formula, source, cell volume V
"Ba2PCl (R-3m, hexagonal axes, Z = 3, diffraction)", measured, "421.8 Å³, or 35.15 Å³ per atom"